Computed values

Cd2Sn2Sb3P (space group C2), holes by HSE06+SOC → Seebeck coefficient at 900 K and a carrier concentration of 1e+18 cm⁻³ -64 uV/K, Seebeck coefficient at 900 K and a carrier concentration of 1e+19 cm⁻³ 291 uV/K, Seebeck coefficient at 900 K and a carrier concentration of 1e+20 cm⁻³ 197 uV/K, Seebeck coefficient at 900 K and a carrier concentration of 1e+21 cm⁻³ 81 uV/K
RbHgTe (space group Imm2) by r²SCAN+rVV10 → resistivity–mean free path product along the worst axis 949 ×10⁻¹⁶ Ω m²
La3RhIn3Si2 (space group P-62m) by r2SCAN → principal EFG component V_zz at the La site -3.14 ×10²¹ V/m², η_Q(La) 0.45, La quadrupolar coupling magnitude 15.6 MHz, highest La NQR frequency 3.28 MHz, principal EFG component V_zz at the Rh site 4.97 ×10²¹ V/m², η_Q(Rh) 0.00
Zr2AuGa2 (space group C2/m) by r2SCAN → electron occupation of the 4p subshell per gallium atom 2.5, mean energy of the filled gallium 4p states measured from the Fermi level -2.82 eV
PbAlO(AsO4) (space group C2/c) by r2SCAN → heat of formation -1.97 eV/atom
ZnSnVF6 (space group P-31c) by r²SCAN+U → shear modulus 21.3 GPa, modulus of elasticity in tension 58.2 GPa, Poisson's ratio ν 0.37, mass density 4.49 g cm⁻³, K 70.7 GPa, Ranganathan–Ostoja-Starzewski anisotropy index 1.1
Ga2VO4 (space group P4122) by r²SCAN+U → mass density 5.79 g cm⁻³, decomposition energy (negative if stable) 35 meV/atom
Cd4TeSeS2 (space group I-4) by r²SCAN+rVV10 → mass density 5.34 g cm⁻³, decomposition energy (negative if stable) 16 meV/atom, energy of cohesion 2.77 eV/atom
Li4FeSbTe2O12 (space group P1) by r²SCAN+U shifted to the HSE06 gap → n(0) 1.99, ion-clamped dielectric constant 3.94, real refractive index (589 nm) 2.04, long-wavelength refractive-index anisotropy 0.020, Δn(589 nm) 0.029, V_d 23
columbite magnesium niobate, spin-paired calculation by r2SCAN → volume per atom 11.2 A^3/atom [expt.: MgNb2O6 (Pbcn): volume = 11.31 Å³/atom (diffraction)]
ZrPd6Al (space group P4/mmm) by r2SCAN → real dielectric function ε_1(633 nm) 9.0, absorptive part ε_2 of the complex permittivity for 633 nm light 33
CsTmZnTe3 (space group Cmcm) by optB86b-vdW → a-axis length 4.354 angstrom, b 16.678 angstrom, c-axis lattice parameter 11.501 angstrom [expt.: a = 4.347, b = 16.712, c = 11.516 Å (153 K, diffraction, on the paper's own axes)]